We ran HSE06 + SOC on the interface of In$_{0.625}$Ga$_{0.375}$As$_{0.5625}$P$_{0.4375}$ with In$_{0.5}$Al$_{0.5}$As$_{0.375}$P$_{0.625}$, (001) orientation, at the in-plane lattice constant of InP and found that its hole barrier from the first layer into the second is 0.282 eV and its calculated first layer's gap is 0.915 eV.
We ran DFT-HSE06 on the (001) surface of LaBiOSe2 in P4/nmm (ending in Se over Bi, from the bulk band edges) and found that its surface ionization energy is 5.7 eV.
We ran DFT-r2SCAN on rhombohedral AlB$_4$N$_3$P$_2$ in R3m and found that its formation energy is -0.6 eV per atom.
We ran r2SCAN with HSE06 band edges on B on O's site in Dy2O3 in Ia-3 (in the growth that favours it most) (remark: further charges may be stable) and found that its formation energy with Fermi level at valence band top (charge -3) is 18.70 eV.
We ran DFT-r2SCAN on WMo2Fe in Cmmm and found that its interband ε2 (0.5 eV) is 93, its interband ε2 (0.75 eV) is 66, its interband ε2 (1 eV) is 53, its interband ε2 (1.25 eV) is 40, its interband ε2 (1.5 eV) is 33 and its interband ε2 (2 eV) is 28.
We ran WC on Pd3Pt in I4/mmm and found that its calculated band gap is 0.0 eV.
When Fm-3m CaSe(100) on R3c BaB2O4(11-20) is calculated with r2SCAN+rVV10 with HSE06 band edges, the valence offset (film less substrate) is 3.03 eV and the conduction offset (film less substrate) is -0.849 eV.
When orthorhombic Fe$_3$In$_2$Si$_4$ in Cmcm is calculated with DFT-PBEsol, the lowest optical phonon at the zone centre (negative if imaginary) is 78.52 cm⁻¹.
We ran DFT-r2SCAN on Ba3AgZn2 in P4/mmm and found that its nearest neighbours (Ba–Zn) is 3.53 Å and its nearest neighbours (Ba–Ag) is 3.55 Å.
When SrTe3 in P-421m (at 1 GPa) is calculated with r2SCANh, the calculated band gap is 1.3 eV.
When orthorhombic Sr$_2$YGaTe$_5$ in Cmc2$_1$ is calculated with r2SCAN+rVV10, the elastic constant (C11) is 80.3 GPa, the elastic constant (C12) is 18.4 GPa, the elastic constant (C13) is 26.6 GPa, the elastic constant (C22) is 49.5 GPa, the elastic constant (C23) is 26.3 GPa and the elastic constant (C33) is 53.1 GPa.
When cubic ordered Ta$_{0.5}$Nb$_{0.5}$V$_2$ in F-43m (on the lattice of ZrNbV4) is calculated with HSE12s, the calculated band gap is 0.0 eV.
We ran DFT-r2SCAN on tetragonal FePd$_9$Sb$_2$ in P4/mmm and found that its nearest neighbours (Fe–Pd) is 2.73 Å, its nearest neighbours (Pd–Pd) is 2.73 Å and its nearest neighbours (Pd–Sb) is 2.80 Å.
We ran r2SCAN + SOC on orthorhombic BaV$_2$O$_5$(SeO$_3$) in Pnma and found that its valence spin splitting is 0.00 meV, its valence spin splitting coefficient α is 0.00 eV Å, its conduction spin splitting is 0.00 meV and its conduction spin splitting coefficient α is 0.00 eV Å.
When orthorhombic NiPd$_4$O$_5$ in Ama2 is calculated with r2SCAN+U, the volume is 12 Å³ per atom.
We ran r2SCAN+U+rVV10 on hexagonal CsVCl$_3$ (cesium trichlorovanadate(II)) in P6$_3$/mmc and found that its electrons per atom (filled shells, Cs 5p) is 6.0, its band centre from the valence band top (filled shells, Cs 5p) is -7.95 eV, its electrons per atom (filled shells, V 3d) is 3.7, its band centre from the valence band top (filled shells, V 3d) is -0.99 eV, its electrons per atom (filled shells, Cl 3p) is 5.6 and its band centre from the valence band top (filled shells, Cl 3p) is -3.55 eV.
When cubic YbB$_{12}$ (ytterbium dodecaboride) in Fm-3m is calculated with DFT-r2SCAN, the electrons per atom (filled shells, Yb 5d) is 1.8, the band centre from the Fermi level (filled shells, Yb 5d) is -5.49 eV, the electrons per atom (filled shells, Yb 4f) is 13.5, the band centre from the Fermi level (filled shells, Yb 4f) is -0.55 eV, the electrons per atom (filled shells, B 2p) is 2.3 and the band centre from the Fermi level (filled shells, B 2p) is -4.61 eV.
When defect chalcopyrite cadmium gallium sulfide in I-4 (at 300 K) is calculated with DFT-r2SCAN, the lattice thermal conductivity is 7.3 W/(m K), the isotopically pure lattice thermal conductivity is 7.5 W/(m K), the lattice thermal conductivity in 100 nm grains is 3.3 W/(m K), the lattice thermal diffusivity is 4.5 mm²/s, the isochoric heat capacity is 1.63 MJ/(m³ K) and the heat capacity weighted anharmonic linewidth percent of frequency is 1.0.
We ran DFT-PBEsol on zinc-blende indium mononitride and found that its lattice constant a is 4.987 Å. Measurements on it find a = 4.98 Å (cubic, 300 K).
When tetragonal ZrTi$_2$Pd$_4$Sb$_4$ in I-42m is calculated with DFT-HSE06, the calculated least direct gap is 1.43 eV, the calculated band gap with spin-orbit coupling is 0.98 eV and the calculated least direct gap with spin-orbit coupling is 1.38 eV.
When monoclinic Na$_2$B$_8$O$_{13}$ (sodium octaborate) in P2$_1$/c is calculated with BEEF-vdW, the volume is 11 Å³ per atom. Measurements on Na2B8O13 (P21/c) find a volume of 10.60 Å³/atom (diffraction).
We ran TASK on monoclinic TiNb$_4$ in C2/m (-0.8% uniaxial strain along [100]) and found that its density of states within about 0.2 eV of the Fermi level is 1.264 states/eV per atom.
When NbGa2Al in I4/mmm is calculated with DFT-r2SCAN, the formation energy is -0.4 eV per atom.
We ran DFT-r2SCAN on Ca4MgZn2 in R-3m and found that its nearest neighbours (Ca–Zn) is 3.13 Å and its nearest neighbours (Ca–Mg) is 3.27 Å.
We ran r2SCAN+rVV10 on La6Bi2AsTe3 in C2/m and found that its plasma frequency is 2.80 eV, its rms Fermi velocity is 4.78 ×10⁵ m/s, its resistivity times mean free path is 31.5 ×10⁻¹⁶ Ω m², its lowest plasma frequency is 2.46 eV, its highest plasma frequency is 3.04 eV and its resistivity times mean free path along best axis is 27.1 ×10⁻¹⁶ Ω m².
When tetragonal Sr$_2$TaO$_4$ in I4/mmm (at 2 GPa) is calculated with MACE-MPA-0 (machine-learned potential), the lowest optical phonon at the zone centre (negative if imaginary) is 82.39 cm⁻¹.
When melt-quenched amorphous Si–Y–O–N (26.5 at.% Si, 11.9 at.% Y, 43.1 at.% O and 18.5 at.% N) is calculated with DFT-HSE06 (remark: a learned potential made the glass), the calculated gap with tail states is 4.729 eV.
We ran r2SCAN+D3(BJ)-ATM on 27H-carborundum in P3m1 (+1% biaxial strain in the (0001) plane) and found that its volume is 10 Å³ per atom. When unstrained SiC (24-layer polytype, R3m) is measured, the volume is 10.37 Å³/atom (diffraction).
We ran DFT-r2SCAN on hexagonal Ti$_2$AlB$_6$ in P6/mmm and found that its shear modulus is 224 GPa, its Young's modulus is 513 GPa, its Poisson ratio is 0.15, its density is 4.10 g/cm³, its hydrostatic bulk modulus is 240 GPa and its universal anisotropy index is 0.16.
We ran r2SCAN+U on triclinic Ca$_2$Fe$_3$O$_8$ in P-1 and found that its largest spin moment within a sphere is 3.32 μB.
When hexagonal Mg$_5$Pt in P-62m is calculated with DFT-r2SCAN, the unscreened plasma energy of free electrons is 6.47 eV, the least unscreened plasma energy over polarisations is 6.33 eV, the lowest plasmon is 11.57 eV, the plasmonic quality −ε1/ε2 at 633 nm is 0.37, the sunlight absorbed by an opaque piece is 27 % and the daylight through a 10 nm film is 18 %.
We ran DFT-PBEsol on orthorhombic MnTe (manganese monotelluride) in Cmc2$_1$ (+2.4% uniaxial strain along [100]) and found that its lattice constant a is 4.485 Å, its lattice constant b is 7.288 Å, its lattice constant c is 7.129 Å, its density is 5.204 g/cm³, its mean distance to the nearest neighbour is 2.658 Å and its shortest distance from Te to its first shell of neighbours is 2.658 Å. Experimentally, unstrained MnTe (hexagonal, P63/mmc) has a density of 6 g/cm³ (298 K).